Computed values

Crystal & Symmetry & Case & Functional & Remark & Result & lab value \\
\hline
AcCrAsO6 & C2 & - & r2SCAN+U & - & size of the spin moment per chromium atom with spin-orbit interaction included 1.68 μ_B & - \\
Dy2Te4SO14 & P-1 & - & DFT (r2SCAN) & - & cell volume per atom 14 Å³ per atom & volume 14.26 Å³/atom (100 K, diffraction) \\
GeP & R-3m & at 600 K & r2SCAN+rVV10 & - & lattice thermal conductivity along the a axis 29 W/mK; κ$_{ph}$ ∥ b 29 W/mK; phonon thermal conductivity parallel to c 3.9 W/mK & - \\
Cr$_{2}$YSi$_{2}$ & I4/mmm & j: 0.73, double counting: fixed, bands: r2scan, kelvin: 600 & r2SCAN+DMFT at 600 K with J = 0.73 eV and a fixed double counting & - & smaller of the magnetic-ion shares of the valence and conduction band edge states in DMFT, taken as 0 when no gap exists or a wide band sets it 0.00 % & - \\
KSm(SO4)2 & P-1 & - & r2SCAN shifted to the HSE06 gap & 4f levels left out & lowest photon energy with direct absorption coefficient α$_{dir}$ ≥ 1 μm⁻¹ 7.68 eV; theoretical energy difference ΔE (absorption onset minus band gap) 0.18 eV; lowest photon energy with direct absorption coefficient α$_{dir}$ ≥ 10 μm⁻¹ 7.81 eV; coefficient of direct absorption for 589 nm light 0.00 per μm; photovoltaic efficiency limit of a 0.5 μm film from direct optical transitions 0.0 % & - \\
C$_{8}$H$_{6}$N$_{2}$O$_{2}$S$_{4}$ & P-1 & under an applied pressure of 1.5 GPa & HSE06+D3(BJ) & - & theoretical bandgap 1.7 eV & - \\
Sr$_{3}$GeH$_{2}$ & Cmcm & - & DFT (r2SCAN) & - & m$_{e}$* 0.25 m₀ & - \\
IrY$_{3}$Ge$_{3}$ & C2/m & Ir-193 Mossbauer data & DFT (r2SCAN) & - & Ir Mössbauer isomer shift with respect to iridium metal 0.39 mm/s & - \\
HfTa5C6 & P-3m1 & neutral Ta vacancy (site 2 of 3), 48-atom cell & r2SCAN+SOC & - & DOS near E$_{F}$ (about ±0.4 eV) 0.270 states/eV per atom & - \\
IrSc$_{2}$O$_{5}$ & P2/m & non-spin-polarized & DFT (r2SCAN) & - & formation energy -2.7 eV atom⁻¹ & - \\
orthorhombic triiron boride & Pnma & - & DFT (r2SCAN) & - & ⟨V$_{Bader}$⟩(Fe) 10.3 Å^3; ⟨V$_{Bader}$⟩(B) 8.7 Å^3 & - \\
ordered W$_{0.6}$Mo$_{0.4}$Ge$_{0.4}$Si$_{1.6}$ & C2/m & Zn$_{Ge}$ defect, substitution level 1/6 & SevenNet-0 (machine-learned potential) & - & energy of substitution 0.3 eV & - \\